DFT results

compound & symmetry & case & theory & remark & computed energy gap [eV] & expt. \\
\hline
MgSiO3 & P21/c & - & DD-PBE0 & - & 8.53 & MgSiO3 (enstatite, Pbca): band gap = 8.8 eV (300 K, normal-incidence specular reflectance) \\
HfCuGeSi & P4/nmm & - & DFT-PBEsol & - & 0.00 & - \\
SrAuO2 & C2/m & -1% uniaxial strain parallel to [010] & r2SCAN0 & - & 3.91 & - \\
Ho4OsBr4 & C2/c & - & DFT-HSE06 & 4f levels left out & 1.29 & - \\
La3Bi2Te & Immm & - & DFT-HSE06 & - & 0.00 & - \\
Ag2LiRhH6 & Fm-3m & - & DFT-HSE06 & - & 3.16 & - \\
FeRh4Ir & Pmmm & - & DFT-r2SCAN & - & 0.00 & - \\
BiRhO3 & Cmcm & - & DFT-HSE06 & - & 1.98 & BiRhO3 (Pnma): band gap = 1.3 eV (powder, diffuse reflectance) \\
NiAs-type TiSe & P63/mmc & - & WC & - & 0.00 & - \\
Sr2CuGaO3S & P4/nmm & +5.4% [001]/[110] shear strain & GLLB-SC & - & 1.96 & unstrained Sr2CuGaO3S (P4/nmm): band gap = 2.43 eV (powder, diffuse reflectance) \\
CoSnGe & P4/nmm & - & DFT-r2SCAN & - & 0.00 & - \\
Rb2NiIO6 & C2/m & - & DFT-HSE06 & - & 2.72 & - \\
CoAl2Se4 & R-3m & - & DFT-HSE06 & - & 1.99 & - \\
orthorhombic CaF2 & - & - & WC & - & 7.49 & CaF2 (Fm-3m): band gap = 12.2 eV \\
Hf2GeC & P63/mmc & - & DFT-HSE06 & - & 0.00 & - \\
Sr2In6Sn & P-3m1 & - & DFT-HSE06 & - & 0.00 & - \\
BiScO3 & C2/c & - & DFT-HSE06 & - & 3.89 & - \\
(101) HfTa5Mo4 surface & P4/mmm & 9.5-Å-thick slab & HISS & - & 0.00 & - \\
Zn8TeSe2S5 & P-42m & - & DD-r2SCANH with spin-orbit coupling & - & 2.92 & - \\
CuCoS4 & P21/c & - & DFT-r2SCAN & - & 0.00 & - \\
WCo3Si4 & R3 & - & DFT-r2SCAN & - & 0.00 & - \\
MgCoF5 & P21/c & - & DFT-HSE06 & - & 4.08 & - \\
Cu2Al2TeS3 & C2 & - & DFT-HSE06 & - & 2.38 & - \\
NaCl-type SrO & - & - & DFT (LDA) & - & 3.12 & band gap = 5.8 eV \\
Ge3N2O3 & Cmcm & - & Hartree-Fock+SOC & doubtful: it relaxed to a cell whose proportions differ from the given one's by over 8% & 12.04 & - \\
TlSr2RuO6 & C2/m & - & DFT-HSE06 & - & 1.78 & - \\
TiOsP & P-62m & - & DFT-r2SCAN & - & 0.00 & band gap = 0 eV (C22 (Fe2P type), a metal, no gap) \\
CaLu2Mg2Ti3O12 & I41/acd & - & DFT-HSE06 & - & 5.13 & - \\
GdCd4O(BO3)3 & Cm & - & DFT-HSE06 & - & 3.69 & - \\
Sb5GaP5As & Pmm2 & - & DFT-HSE06 & - & 0.00 & - \\
Sr3V0.5Ti1.5O7 & I4/mmm & random alloy & DFT-HSE06 & - & 2.49 & - \\
Ga4Al2Sb3As3 & P-4m2 & - & DFT-r2SCAN & - & 0.58 & - \\